Au2RhTa (I-4m2) by r²SCAN => interband ε2 at 0.5 eV 37, interband ε2 at 0.75 eV 26, interband ε2 at 1 eV 24, interband ε2 at 1.25 eV 28, interband ε2 at 1.5 eV 23, interband ε2 at 2 eV 25
Hf4ZnC2Bi (P-6m2) by r²SCAN => electric field gradient (EFG) Vzz at zinc nuclei -12.3 ×10²¹ V/m², asymmetry parameter η of the Zn EFG tensor 0.00, modulus of the zinc nuclear quadrupole coupling e²Qq/h 36.3 MHz, highest Zn NQR frequency 10.9 MHz, electric field gradient (EFG) Vzz at carbon nuclei 0.16 ×10²¹ V/m², asymmetry parameter η of the C EFG tensor 0.00
WAlB (Cmcm) by r²SCAN => highest phonon energy ħω_max 96 meV
Ruddlesden-Popper Zr3Ba4S10 (I4/mmm) by r²SCAN+rVV10 and r²SCAN => position of the strongest Raman peak 351 cm^-1, Raman peak area percent (strongest line) 47, Raman efficiency dS/dΩ of the most intense line 1100 ×10⁻⁹ per cm per sr, Raman scattering efficiency dS/dΩ summed over all modes 2300 ×10⁻⁹ per cm per sr, average electronic dielectric constant 7.40
RuHfTe (F-43m) by r²SCAN+rVV10 => modulus of elasticity in shear 68 GPa, tensile modulus 180 GPa
C4H22Cl3O10Pr (P-1) by r²SCAN+rVV10 (remark: 4f levels left out) => formation energy relative to the convex hull 67 meV atom⁻¹, crystal density 2.12 g cm⁻³
Si (Ia-3), at 600 K by r²SCAN (remark: metallic, and in good metals electrons carry most of the heat; the lattice part leaves out scattering by electrons, so may be too high) => isotopically pure lattice thermal conductivity 16 W/m-K, isochoric volumetric heat capacity 2.14 MJ/(m³ K), heat-capacity-weighted anharmonic phonon linewidth as a percentage of frequency 1.1, cubic anharmonic force as a percentage of the harmonic force at classical thermal displacements 24
SrCO3 (P2_1/m) by GGA-PBEsol => ε(0) 8.1 [experiment: SrCO3 (phase not stated): static permittivity = 8.85 (291 K, at 0.2 MHz)]
In5Zn2Sc4 (P2/m) by r²SCAN => n(In 5p) per atom summed over filled states 2.4, occupied In 5p band center relative to the Fermi level -2.72 eV
perovskite HfCaO3 by an independent-particle absorption spectrum (r²SCAN, shifted to HSE06's gap) => theoretical energy of the absorption threshold above the fundamental gap 0.13 eV, birefringence at a wavelength of 589 nm 0.016, optical constant n at 589 nm 1.99
ordered Hf0.25Ti0.75O2 (P-1) by r²SCAN => rms atomic displacement of hafnium per Cartesian direction at 0 K 0.027 angstrom, rms atomic displacement of titanium per Cartesian direction at 0 K 0.039 angstrom, rms atomic displacement of oxygen per Cartesian direction at 0 K 0.054 angstrom
In0.25Al0.4375Ga0.3125N/In0.125Al0.3125Ga0.5625N on GaN(10−10) by HSE06 + SOC => theoretical Eg(In0.125Al0.3125Ga0.5625N) 3.237 eV
half-Heusler AlLiGe by GGA-PBEsol => length of lattice vector a 5.953 angstrom, crystal density 3.355 g cm⁻³, nearest-neighbor distance averaged over all atoms 2.578 angstrom, mean nearest-neighbour (NN) distance of germanium for a coordination number of 8 2.578 angstrom [experiment: a = 5.977 Å (MgAgAs type)]
Cs3ScF6 (Fm-3m) by HSE06+BSE => lowest direct exciton binding energy 2.779 eV, first bright exciton energy EX 5.851 eV, n(589 nm) with excitonic effects 1.603
Al2Pd8S (C2/m) by r²SCAN => Fermi-level density of states 0.38 per eV per atom
Ga4NiCa (Cmcm) by r²SCAN => n(Ni 3d) per atom summed over filled states 8.9, occupied Ni 3d band center relative to the Fermi level -2.19 eV, n(Ga 4s) per atom summed over filled states 1.2, occupied Ga 4s band center relative to the Fermi level -6.21 eV, n(Ga 4p) per atom summed over filled states 2.2, occupied Ga 4p band center relative to the Fermi level -3.36 eV
Rb2Pu2F7 (Cmmm) by r²SCAN+U => ΔEf -3.58 eV per atom
AlScO3 (P2_1/m), +1.5% biaxial strain parallel to (100) by LDA => V/N 11.6 Å³ per atom [experiment: unstrained AlScO3 (Pnma): volume = 9.30 Å³/atom (293 K, diffraction)]
MgTi2Nb (P4/mmm), Zr substituting for Ti, 1 in 16 by HSE (remark: doubtful: it includes the strain energy of another functional's geometry) => ΔE_sub 0.04 eV
Sn5La8As (I-4) by r²SCAN => total magnetic moment per atom 0.00 μB/atom
CaHgF5 (C2/c) by r²SCAN shifted to the HSE06 gap => static refractive index n(0) 1.91, ion-clamped dielectric constant 3.66, optical constant n at 589 nm 1.52, double refraction at long wavelengths 0.245, birefringence at a wavelength of 589 nm 1.459, threshold energy for direct absorption of 1 per micrometer 1.56 eV
argutite (GeO2), (V_O–V_O) defect complex by HSE => E_bind (positive = bound) for (V_O-V_O)^•• formed from V_O^× + V_O^•• 1.92 eV, E_bind (positive = bound) for (V_O-V_O)^• formed from V_O^× + V_O^• 1.70 eV, E_bind (positive = bound) for (V_O-V_O)^× formed from V_O^× + V_O^× 1.19 eV
GaZn2MgSr (Imm2) by r²SCAN => interband ε2 at 0.5 eV 43, interband ε2 at 0.75 eV 22, interband ε2 at 1 eV 19, interband ε2 at 1.25 eV 18, interband ε2 at 1.5 eV 19, interband ε2 at 2 eV 15
Ga2O3 (Pnma), +1.5% [100] uniaxial strain by rev-vdW-DF2 => me* 0.24 m_0 [experiment: unstrained Ga2O3 (β, C2/m): electron mass = 0.28 m_e (single crystal, approximate)]
Ga3PdHf4 (Pmm2) by r²SCAN => electric field gradient (EFG) Vzz at palladium nuclei -6.35 ×10²¹ V/m², asymmetry parameter η of the Pd EFG tensor 0.89, modulus of the palladium nuclear quadrupole coupling e²Qq/h 101 MHz, highest Pd NQR frequency 27.3 MHz
Rh2TiSi(100) surface (I4/mmm), slab thickness = 3.9 Å by HSE => density of electronic states g(E) within roughly 0.2 eV on either side of the Fermi level 0.590 states/eV per atom
HfAuSi (Cmcm) by r²SCAN => interband ε2 at 0.5 eV 48, interband ε2 at 0.75 eV 31, interband ε2 at 1 eV 22, interband ε2 at 1.25 eV 19, interband ε2 at 1.5 eV 19, interband ε2 at 2 eV 23
AlPtCaLa (R3m) by GGA-PBEsol => ΔEf -0.62 eV per atom
W2Hf2N3 (Imm2) by LDA => density of electronic states g(E) within roughly 0.2 eV on either side of the Fermi level 0.496 states/eV per atom
SrZn2Sn2 (C2/m) by r²SCAN => V/N 24.5 Å³ per atom
SnGeIn4Te8 (P2/m) by LDA => density of electronic states g(E) within roughly 0.4 eV on either side of the Fermi level 0.306 states/eV per atom
Ba2ZrF8 (Pnma) by r²SCAN, Reuss's bound at 300 K => r2SCAN Reuss-averaged bulk modulus at room temperature 45.7 GPa